DFT results

BaSrMnSe3 (space group Cmcm, No. 63) by DFT-HSE06 -> theoretical band gap 2.7 eV
amorphous Hf67Sr33 oxide by r2SCAN+rVV10 (remark: a learned potential made the glass) -> density 7.69 g/cm³
AuPt2 (space group P-3m1) by DFT-HSE06 -> density of states within about 0.2 eV of the Fermi level 0.794 states/eV per atom, mean Fermi velocity 6.914 10⁵ m/s
LiMgHgSb (space group F-43m, No. 216) by DFT-PBEsol (remark: doubtful: the gap is so narrow that the bands may be inverted) -> mean electron mass 0.13 electron masses
Sc2Cr3Ge4 (space group P21/c, No. 14) by DFT-r2SCAN -> mean Bader basin volume (Sc) 11.4 Å³, mean Bader basin volume (Cr) 12.4 Å³, mean Bader basin volume (Ge) 22.0 Å³
BaCa2Si6 (space group Immm) by DFT-r2SCAN -> interband ε2 (3 eV) 14, interband ε2 (5 eV) 8.2
Sc5AsS4 (space group Immm) by DFT-r2SCAN (remark: metallic, and in good metals electrons carry most of the heat) -> electronic thermal conductivity by Wiedemann Franz at 300 K 23 W/(m K), bulk over shear modulus 1.70, longitudinal sound speed 6.86 km/s, transverse sound speed 3.94 km/s, mean sound speed 4.37 km/s, Debye temperature 495 K, minimum lattice thermal conductivity 1.2 W/(m K)
ZnCrO4 (space group Cmcm, No. 63) by DFT-r2SCAN -> elastic constant (C44) 41.4 GPa, elastic constant (C55) 42.9 GPa, elastic constant (C66) 42.3 GPa
Rh2AuSn (space group Fm-3m, No. 225) by DFT-r2SCAN -> permittivity at 633 nm (ε1) -5.1, permittivity at 633 nm (ε2) 19
MoMnIr6 (space group P4/mmm) by DFT-r2SCAN -> elastic constant (C11) 630 GPa, elastic constant (C12) 112 GPa, elastic constant (C13) 222 GPa, elastic constant (C33) 541 GPa, elastic constant (C44) 259 GPa, elastic constant (C66) 143 GPa
Ba2ZnMoO6 (space group Fm-3m), O vacancy, in the growth that favours it most by r2SCAN with HSE06 band edges (remark: further charges may be stable) -> formation energy with Fermi level at valence band top (charge +2) -4.92 eV, formation energy with Fermi level at valence band top (charge +1) -2.15 eV
AgCu2SiSe4 (space group I-42m, No. 121) by DFT-r2SCAN -> interband ε2 (3 eV) 2.7, interband ε2 (5 eV) 7.9
Sr4PdTl3 (space group P4/mmm, No. 123), neutral thallium vacancy, Wyckoff position 2h (0.5, 0.5, 0.24), in the Tl-rich limit by DFT-r2SCAN -> unrelaxed formation energy 0.97 eV, change of net moment 1.7 μB
DyPtAs (space group P63/mmc, No. 194) by DFT-r2SCAN -> bulk modulus 125 GPa
Cs2CaH4 (space group I4/mmm, No. 139) by DFT-r2SCAN -> rms displacement along one axis at 298 K (Cs) 0.156 Å, rms displacement along one axis at 298 K (Ca) 0.122 Å, rms displacement along one axis at 298 K (H) 0.203 Å
SrMg4ZnIn2 (space group R-3m, No. 166) by DFT-r2SCAN -> electrons per atom (filled shells, Zn 3d) 10, band centre from the Fermi level (filled shells, Zn 3d) -7.73 eV, electrons per atom (filled shells, In 5s) 1.6, band centre from the Fermi level (filled shells, In 5s) -5.74 eV, electrons per atom (filled shells, In 5p) 3.7, band centre from the Fermi level (filled shells, In 5p) -2.12 eV
Ni(VO)2(PO4)2·4H2O (space group I4/m, No. 87) by r2SCAN+U shifted to the HSE06 gap -> refractive index at 589 nm (across c) 1.66, refractive index at 589 nm (along c) 1.83
BN (space group Fmm2, No. 42), under 1.5 GPa pressure by rev-vdW-DF2 -> volume 9 Å³ per atom [experiment: BN (F-43m) at ambient pressure: volume 5.91 Å³/atom (diffraction)]
ZrO2 (space group Pnma, No. 62), absolute temperature 300 K by DFT-r2SCAN -> frequency below which heat is carried (50%) 86 cm-1, frequency below which heat is carried (90%) 250 cm-1
CsRbAgAs (space group P21/m, No. 11) by TASK (remark: doubtful) -> mean electron mass 0.51 electron masses
ScMnGa (space group Imma, No. 74) by DFT-r2SCAN -> absorption of a small sphere in water (400 to 700 nm) 19 μm²/μm³, absorption of a small sphere in water (700 to 1350 nm) 6.0 μm²/μm³
bixbyite In2O3 (space group Ia-3, No. 206), molybdenum dopant on an indium site paired with the indium vacancy by DFT-r2SCAN -> binding energy (positive if they attract) (Mo_In(+1) + v_In(-1) → Mo_In–v_In(0)) 4.10 eV
L21 Fe2TiSi, titanium vacancy by r2SCAN with HSE06 band edges -> zero phonon line (hole capture at charge -4) 1.10 eV, relaxation energy (hole capture at charge -4) 0.28 eV, mean phonon energy (hole capture at charge -4) 24 meV, lower bound on the Huang Rhys factor (hole capture at charge -4) 12.0, classical barrier to nonradiative capture (hole capture at charge -4) 0.59 eV, emission peak if radiative (hole capture at charge -4) 0.82 eV
Zn3Sn2O7 (space group Cmc21), (110) surface, ending in O over Zn, from the bulk band edges by DFT-HSE06 -> surface electron affinity 5.5 eV
SiSSe (space group P2221, No. 17) by HSE06+D3 -> volume 24 Å³ per atom
CoTiO3 (space group R32) by DFT-r2SCAN -> shear modulus 44 GPa, Young's modulus 124 GPa
cubic antiperovskite K3OI, oxygen vacancy by DD-RSH-CAM (remark: further charges may be stable) -> transition level above valence band (+2/+1) 1.70 eV, transition level below conduction band (+2/+1) 2.54 eV, transition level above valence band (+1/0) 3.28 eV, transition level below conduction band (+1/0) 0.96 eV
YCu3O2(SeO3)2Cl (space group Pmmn) by DFT-HSE06 -> electronic permittivity 3.72, refractive index 1.93, birefringence 0.073, reflectance below the gap 0.100, electronic polarisability 23.6 Å³ per formula unit
Cu2Se (space group C2/m, No. 12) by r2SCAN+rVV10 -> shear modulus 18.9 GPa, Young's modulus 50.3 GPa, Poisson ratio 0.33, density 7.03 g/cm³, hydrostatic bulk modulus 38.9 GPa, universal anisotropy index 5.4 [experiment: Cu2Se (phase not stated): density 6.84 g/cm³ (294 K)]
MgYScHfO6 (space group R3, No. 146), -1.2% equibiaxial strain in (0001) by DFT-HSE06 -> theoretical smallest direct gap 6.481 eV
Pa2MgIr2 (space group P4/mbm) by DFT-r2SCAN -> unscreened plasma energy of free electrons 2.62 eV, least unscreened plasma energy over polarisations 2.44 eV, lowest plasmon 16.02 eV, sunlight absorbed by an opaque piece 41 %, daylight through a 10 nm film 19 %, width of hyperbolic range 0.00 eV
TbCuAsH (space group P4/nmm) by DFT-r2SCAN -> bulk modulus 96 GPa